Q: What does vdW-DF-cx give for LuNi2Sn (Fm-3m) (on the lattice of LiNi2Sn)?
A: The theoretical band gap is 0.00 eV.

Task: estimate the phonons at Γ and the response to a field (r2SCAN+rVV10) result for ordered AuBr0.5Cl0.5 (#35) (temperature: 300, carriers: holes, doping: 19).
Answer: AMSET input static dielectric constant ε0 6.2 and effective energy of the polar optical phonons 15 meV

Task: estimate the PET-OMAD-S (machine-learned potential) result for ordered AuAl1.5Ga0.5 (#224).
Answer: enthalpy of formation -0.39 eV per atom

Task: estimate the DFT (r2SCAN) result for AuRbBr4 (#14).
Answer: mass per unit volume 4.80 g cm⁻³, E_hull (compound itself excluded from the hull) -30 meV/atom and E_coh 2.47 eV per atom
Experiment gives AuRbBr4 (phase not stated) a density of 4.92 g/cm³ (pycnometry).

Q: What does DFT (PBEsol) give for Os2BeSi (#225)?
A: The volume is 11.7 Å^3/atom.

Q: What does DFT (PBEsol) give for NaZnSb (P4/nmm) (-2% biaxial strain in the (001) plane)?
A: The volume is 23.2 Å^3/atom.
In the lab, unstrained NaZnSb (P4/nmm) shows a volume of 24.61 Å³/atom (diffraction).

Task: estimate the DFT (PBEsol) result for RhPtTi2 (P4/mmm) (remark: without LO-TO splitting).
Answer: highest Γ-point phonon frequency 308 1/cm

Task: estimate the DFT (r2SCAN) result for MgS2 (#140).
Answer: theoretical direct gap Eg^dir 1.89 eV

Task: estimate the DFT (r2SCAN) result for rhombohedral perovskite RbGeI3.
Answer: ion-clamped dielectric constant 7.14

Q: What does DFT (r2SCAN) give for Cd4CaAs3 (#166)?
A: The net magnetization is 0.00 μB/atom.

Q: What does DFT (PBE) give for rock-salt SrTe (Fm-3m) (at 2 GPa)?
A: The theoretical band gap is 1.66 eV.
Experiment gives SrTe (Fm-3m) at ambient pressure a smallest direct gap of 3.6 eV (optical spectroscopy).

Q: What does DFT (r2SCAN) give for CsMnN2 (Fd-3m)?
A: The mass per unit volume is 5.49 g cm⁻³, the E_coh is 3.70 eV per atom and the total DOS at the Fermi energy is 0.445 per eV per atom.

Q: What does r2SCAN, of the electrons alone, at long wavelengths give for AlLiRb2F6 (#225)?
A: The real part of the refractive index is 1.452 and the optical anisotropy Δn is 0.000.

Q: What does r2SCAN+U give for FeAl(BO3)2 (R-3)?
A: The modulus of elasticity in shear is 124.4 GPa and the elastic modulus is 312 GPa.

Task: estimate the DFT (r2SCAN) result for GdNaRb2F6 (#87).
Answer: occupied Rb p-band center -7.67 eV

Task: estimate the DFT (r2SCAN) result for Mg3CuO4 (#65).
Answer: theoretical direct gap Eg^dir 1.26 eV

Task: estimate the PBEsol+DMFT at 600 K with U = 5.8 eV, paramagnetic result for Sr3VHO4 (Pmmm) (u: 5.8, double counting: following, kelvin: 600).
Answer: paramagnetic DMFT band gap 0.0 eV, largest long-lived local moment along one axis in paramagnetic DMFT 1.9 μ_B and largest equal-time local moment along one axis in DMFT 2.21 μ_B

Q: What does r2SCAN+rVV10 give for K2CuAuCl6 (P21)?
A: The volume is 24.6 Å^3/atom.

Task: estimate the DFT (PBE) result for InBF4 (#88).
Answer: volume 16.5 Å^3/atom
In experiments on InBF4 (Pnma), the volume is 16.09 Å³/atom (diffraction).

Q: What does RPBE give for cubic diamond (C)?
A: The volume is 5.8 Å^3/atom.
Experiment gives it a volume of 5.67 Å³/atom (283 K, diffraction).

Q: What does PET-OMat-S (machine-learned potential) give for SnCs2Br5Cl (#107)?
A: The G_Hill is 3.83 GPa, the E_Hill is 9.90 GPa, the maximum phonon frequency at Γ (simulation cell) is 256.7 1/cm, the formation energy referenced to the Fm-3m phases of Cs2SnCl6 and Cs2SnBr6 is 1.618 meV/atom, the Poisson's ratio (Voigt–Reuss–Hill average) is 0.291 and the aggregate compressional wave velocity VP is 1.835 km s⁻¹.

Q: What does DFT-LDA give for GaBN2 (#156)?
A: The theoretical minimum direct energy gap is 3.128 eV.

Task: estimate the DFT (r2SCAN) result for AgRhIr2 (#156).
Answer: theoretical band gap 0.00 eV

Task: estimate the DFT (r2SCAN) result for TcPt3 (Pm-3m).
Answer: maximum local moment m_max 2.23 μ_B, μ0M 0.63 T and abs((N_↑ − N_↓)/(N_↑ + N_↓)) at EF 43 %

Task: estimate the DFT (PBEsol) result for TiWN (P3m1).
Answer: enthalpy of formation -0.91 eV per atom

Q: What does hybrid DFT (HSE06) give for BiSr2SbO6 (#148)?
A: The enthalpy of formation is -2.03 eV per atom.

Q: What does r2SCAN+rVV10 give for MgLi2Br4 (#121)?
A: The mass per unit volume is 3.09 g cm⁻³, the E_hull (compound itself excluded from the hull) is 56 meV/atom and the E_coh is 3.24 eV per atom.

Task: estimate the r2SCAN+U fit to orders, Monte Carlo result for VOF (Pca21).
Answer: Curie temperature from exchange parameters fitted to energies of magnetic configurations 211 K

Q: What does hybrid DFT (HSE06) give for NdTlS2 (#166) (remark: 4f levels left out)?
A: The theoretical direct gap Eg^dir is 3.04 eV and the theoretical Eg (with SOC) is 2.26 eV.

Task: estimate the DFT (r2SCAN) result for Ga2PdCa (#63).
Answer: mass per unit volume 6.27 g cm⁻³, E_hull (compound itself excluded from the hull) 6 meV/atom, E_coh 3.67 eV per atom and total DOS at the Fermi energy 0.42 per eV per atom

Task: estimate the DFT (PBE) result for AuMgGd (#189).
Answer: modulus of elasticity in shear 20.3 GPa and elastic modulus 55 GPa

Task: estimate the r2SCAN+rVV10 result for HgAgSBr (#51).
Answer: mass per unit volume 6.70 g cm⁻³ and E_coh 2.47 eV per atom
In the lab, HgAgSBr (orthorhombic) shows a density of 6.59 g/cm³ (X-ray density).